Computed values

YRhCuGe₂ in #119 by r2SCAN -> width of hyperbolic range 0.00 eV, mean interband ε2 from 800 to 2500 nm 29
junction between Cd₀.₀₆₂₅Mg₀.₉₃₇₅S₀.₆₂₅Te₀.₃₇₅ and Hg₀.₁₂₅Zn₀.₈₇₅Se₀.₇₅Te₀.₂₅ (substrate: InP(001)) by HSE06 with spin–orbit coupling -> electron barrier from the first layer into the second -0.752 eV, hole barrier from the first layer into the second -0.423 eV, calculated first layer's gap 2.626 eV, calculated second layer's gap 1.451 eV
cubic PbSe(110) on top of hexagonal Ba₄Ta₂O₉(0001) by r2SCAN+rVV10 -> work of separation 0.78 J/m², shortest distance across 2.31 Å, interface dipole 2.98 eV
rutile NbO₂ by HSE06 -> volume 11.6 Å³/atom; vs expt.: NbO2 (I41/a): volume 11.71 Å³/atom (diffraction)